Y₁₂ScC₇ (R3̄, #148)
functional: DFT (r2SCAN)
resistivity times mean free path along worst axis: 68.3 ×10⁻¹⁶ Ω m²
spin polarisation of current: -17 %

Na₃PaU₂Te₆ (C2/m, #12)
functional: hybrid DFT (HSE06)
calculated band gap: 0.00 eV

W7MoSe16 (P-6m2), Fe on W's site, site 3k at 0.83 0.17 0.5
functional: r2SCAN+rVV10 with HSE06 band edges
emission width at 300 K (hole capture at charge -1): 0.17 eV

Nb₂CTeSe (P321, #150)
functional: r2SCAN+rVV10
barrier to sliding: 0.12 meV/Å²
barrier to sliding, at the harder gap if there are two: 0.21 meV/Å²

tetragonal YSi₂ (103)/HfS₂ (0001)
functional: r2SCAN+rVV10
remark: this method failed a lab check: work of separation
work of separation: 0.378 J/m²

Mn₆N (P3̄1m, #162), (0001) in-plane biaxial strain of +1.6%, no out-of-plane cell relaxation
functional: SevenNet-l3i5 (machine-learned potential)
lowest optical phonon at the zone centre (negative if imaginary): 94.77 cm⁻¹

GdNiC₂ (Amm2, #38)
functional: DFT (r2SCAN)
largest spin moment within a sphere: 6.99 μB

La6CSe3S2 (C2/m)
functional: r2SCAN+rVV10
elastic constant (C44): 63.0 GPa
elastic constant (C55): 63.6 GPa
elastic constant (C66): 47.3 GPa
elastic constant (C15): -25.2 GPa
elastic constant (C25): 25.5 GPa
elastic constant (C35): 0.5 GPa

CsBaHg₄ (P6/mmm, #191)
functional: DFT (r2SCAN)
states at the Fermi level per eV per atom of its element (Ba 5d): 1.06
states at the Fermi level per eV per atom of its element (Hg 5d): 0.008

calcium pyroarsenate (Ca₂As₂O₇) (P1̄, #2)
functional: DFT (r2SCAN)
distance to the next valence band: 0.10 eV

Cd₃Zn₅Br₁₆(101̄) surface (C2, #5)
functional: r2SCAN+rVV10
remark: perhaps lowered by a distortion
surface energy: 0.30 J/m²

P42/mnm IrO2(100) on F-43m SiC(110)
functional: r2SCAN+rVV10 with HSE06 band edges
remark: this method failed a lab check: a barrier's change between two metals on one substrate
electron barrier: 1.28 eV
hole barrier: 0.94 eV
expt.: IrO2 on SiC (4H): Schottky barrier for electrons 1.64 eV (298 K, as-deposited contact, zero-bias apparent barrier, I-V)

CuNbO₃ (R3̄, #148), in the CuVO₃ lattice
functional: hybrid DFT (HSE06)
calculated smallest direct gap: 2.338 eV
expt.: unstrained CuNbO3 (C2/m): smallest direct gap 2.09 eV (powder, diffuse reflectance)

Si₄C₃Ge (Pmc2₁, #26)
functional: r2SCAN+SOC
remark: doubtful: it includes the strain energy of another functional's geometry
formation energy: 0.02 eV per atom

chalcopyrite silver aluminum selenide, p-type conduction
functional: PBEsol on HSE06 bands + spin-orbit coupling
remark: Along at least one direction, the mobility isn't converged
drift mobility at 300 K (a): 32 cm²/(V s)
drift mobility at 300 K (c): 52 cm²/(V s)

Hf₃Mn₂Ga₄ (C2/m, #12)
functional: DFT (r2SCAN)
mean Bader charge (Hf): 1.27 e
mean Bader charge (Mn): -0.15 e
mean Bader charge (Ga): -0.87 e